Simulation summary

Q: What does r2SCAN give for Ga2AlBP4 in No. 156 (under biaxial strain of +1.5% in the (10-10) plane)?
A: The volume per atom is 18.6 Å^3/atom.

Q: What does r2SCAN give for Nb3Al2Mo3 intermetallic in No. 71?
A: The volume per atom is 16.4 Å^3/atom.

Q: What does PET-MAD-S 1.6 (machine-learned potential) give for Ga4NAs2P in No. 156?
A: The volume per atom is 19.1 Å^3/atom.

Task: estimate the r2SCAN result for Zr3SnN2 (zirconium tin nitride) in No. 194.
Answer: volume per atom 15.4 Å^3/atom

Q: What does r²SCAN+rVV10 give for UOICl in No. 160?
A: The volume per atom is 24.7 Å^3/atom.

Task: estimate the PET-OMat-S (machine-learned potential) result for cesium hexachloroselenate in No. 225.
Answer: volume per atom 33.6 Å^3/atom
In experiments on it, the volume is 30.00 Å³/atom (diffraction).

Q: What does PBEsol give for Rb2K2CdBi2 intermetallic in No. 166 (under biaxial strain of +2% in the (10-10) plane)?
A: The volume per atom is 49.2 Å^3/atom.

Task: estimate the r²SCAN+rVV10 result for TiNi5 in Cmmm (-3% uniaxial strain along [001]).
Answer: volume per atom 10.9 Å^3/atom